Computed values

Q: What does HSE06 give for HgO (Cmcm, #63)?
A: The calculated direct band gap is 3.03 eV.

Q: What does HSE06 give for CsNaCd$_3$O$_4$ (Cm, #8)?
A: The volume is 17.6 Å^3/atom.

Task: estimate the PBE result for CdI2-type PdTe$_2$ (-1.5% strain applied along the [11$\bar{2}$0] axis).
Answer: density of states within about 0.2 eV of the Fermi energy 0.494 states/eV per atom, average v$_F$ 6.382 10⁵ m/s, E$_{strain}$ 1.241 meV/atom and uniaxial stress (tension positive) -1.069 GPa

Task: estimate the PBE result for MnCuAs (Pnma, #62).
Answer: mass density 7.23 g/cm3, signed distance to the hull of all other phases (positive above) 135 meV/atom, crystal binding energy relative to isolated atoms 3.50 eV/atom and D(E$_F$) 0.06 per eV per atom

Task: estimate the r2SCAN+U result for Cu$_2$Ni$_2$PdF$_{10}$ (P2$_1$/c, #14).
Answer: mass density 5.09 g/cm3 and signed distance to the hull of all other phases (positive above) 19 meV/atom

Q: What does HSE06+D3 give for half-Heusler ScPtSb?
A: The volume is 20.2 Å^3/atom.

In experiments on Li2SrSnS4 (I-42m), the band gap is 3.1 eV (powder, optical absorption edge).
Q: What does HSE06 give for Li2SrSnS4 (I-42m)?
A: The calculated band-gap energy is 3.65 eV.

Experimentally, InI (Cmcm) has a formation enthalpy of -116.3 kJ/mol (298 K).
Task: estimate the r2SCAN result for InI (Fm$\bar{3}$m, #225).
Answer: formation energy -0.51 eV/atom

Q: What does PBE give for Sc$_2$GaN$_3$ (P$\bar{3}$m1, #164) (keeping the Sc$_2$InN$_3$ lattice)?
A: The calculated band-gap energy is 0.90 eV.

Task: estimate the PBEsol result for the (001) surface of Pt (Fm-3m) (11.8 Å film).
Answer: density of states within about 0.2 eV of the Fermi energy 1.785 states/eV per atom

Q: What does r2SCAN give for Li2BaCaN2 (P21/m)?
A: The volume is 16.2 Å^3/atom.

Experimentally, YPb3 (Pm-3m) has a formation enthalpy of -112.1 kJ/mol (direct isoperibol calorimetry).
Task: estimate the r2SCAN result for YPb$_3$ (Pm$\bar{3}$m, #221).
Answer: formation energy -0.37 eV/atom